Simulation summary

We ran PBEsol on InAlPAs (P3m1) and found that its mean atomic volume is 24.1 Å³/atom. When AgScSe2 (P3m1) is calculated with r²SCAN+rVV10, the mean atomic volume is 23.5 Å³/atom. We ran PBEsol on Hf2TiN3 (Immm) and found that its mean atomic volume is 10.7 Å³/atom. We ran EAM (force field) on Al3Cu (Pm-3m) and found that its mean atomic volume is 13.7 Å³/atom. We ran MACE-MPA-0 (machine-learned potential) on Pb3HfTi2O9 (P4mm) and found that its mean atomic volume is 14.4 Å³/atom. We ran MACE-MPA-0 (machine-learned potential) on zinc-blende GaP (F-43m) (-0.75% biaxial strain in the (001) plane) and found that its mean atomic volume is 20.7 Å³/atom. In the lab, unstrained GaP (F-43m) shows a volume of 20.24 Å³/atom (diffraction). When La2NiIr3 (R-3m) is calculated with PBE, the mean atomic volume is 18.6 Å³/atom. When Ba(OH)2·H2O (Pm) is calculated with r2SCAN, the mean atomic volume is 10.5 Å³/atom.